First-principles data

hexagonal TaSi₂(101̄1) on monoclinic InTaO₄(010) was studied in r2SCAN+rVV10 (remark: this method failed a lab check: work of separation), where its interface separation energy equals 1.74 J m-2.
ScNi₂InN [#123] was studied in DFT-PBEsol, where its bulk modulus B0 equals 152 GPa.
Within r2SCAN+rVV10, Ca2LaMgN [P4/mmm] is found to have a worst-axis ρ0λ of 41.1 ×10⁻¹⁶ Ω m².
A (10-10) film of Hf₃RhPd₂Al₃ (about 12 Å thick (on the ordered crystal's own axes)) was studied in DFT-HSE06, where its average DOS within approximately ±0.2 eV of the Fermi level equals 0.525 states/eV per atom.
Within DFT-HSE06, a random alloy of ZnSe0.964O0.036 [P63mc] is found to have a computed band gap in the presence of spin-orbit coupling of 2.11 eV and a computed band gap bowing parameter of 6.89 eV.
Within HSEsol, IrPt [#51] (on the lattice of CoPt) is found to have an average DOS within approximately ±0.2 eV of the Fermi level of 0.964 states/eV per atom.
Within r2SCAN+rVV10, BaCu2SnSe3S [P1] is found to have a principal EFG component Vzz at the S site of 11.0 ×10²¹ V/m², an electric field gradient asymmetry η at the sulfur nucleus of 0.71, a modulus of the sulfur nuclear quadrupole coupling e²Qq/h of 18.5 MHz and a highest-frequency S NQR line of 9.97 MHz.
Sr₅Cr₃O₁₂Cl [#173] was studied in r2SCAN+U, where its magnetic ordering (Curie) temperature equals 6.2 K, its mean-field ordering temperature equals 7.8 K, its Weiss temperature equals 7.8 K, its spin wave (SW) bandwidth WSW equals 6.9 meV, its stiffness constant D in the magnon dispersion E = Dq² equals 21 meV Å² and its exchange constant A equals 0.08 pJ/m.
Within TASK, Ruddlesden-Popper Sr2TiO4 [I4/mmm] is found to have a computed band gap of 2.82 eV. When Sr2TiO4 (I4/mmm) is measured, the band gap is 3.33 eV (Ruddlesden-Popper n=1 layered perovskite, tetragonal, powder, UV-Vis diffuse reflectance).
Within rVV10, Bi2SbGaS6 [R3m] is found to have a computed band gap of 0.49 eV.
Within r2SCAN and r2SCAN+rVV10, HgZn₃Se₄ [#31] is found to have a static relative permittivity of 11.3.
Within r2SCAN+U, Cu₂Pd₃O₈ [#12] is found to have a mean Cu Bader volume of 10.1 Å3, a mean Pd Bader volume of 10.8 Å3 and a mean O Bader volume of 11.4 Å3.